Formula  Space group  Theory  Result  measured
O4 Rb2 W1  C2/m, monoclinic  r2SCAN+rVV10  volume per atom 19.8 Å^3/atom  volume = 20.38 Å³/atom (diffraction)
Np1 S4 Sr1 Tl2  P2/m, monoclinic  r2SCAN+rVV10 shifted to the HSE06 gap  index of refraction at 589 nm along a principal axis tilted 35° from a 2.69; real part of the refractive index for E ∥ b at 589 nm 2.83; index of refraction at 589 nm for light polarized 17° from the c-axis 2.88  -
Co2 La4 Pd1  I-42d, tetragonal  r2SCAN  partial DOS of La 5d states at E_F per eV and La atom 0.30; partial DOS of La 4f states at E_F per eV and La atom 0.036; partial DOS of Co 3d states at E_F per eV and Co atom 0.17; partial DOS of Pd 4d states at E_F per eV and Pd atom 0.048  -
Al5 Mo1 Ru6  Immm, orthorhombic  r2SCAN  ε_2 at 3 eV excluding the intraband (Drude) term 23; ε_2 at 5 eV excluding the intraband (Drude) term 8.5  -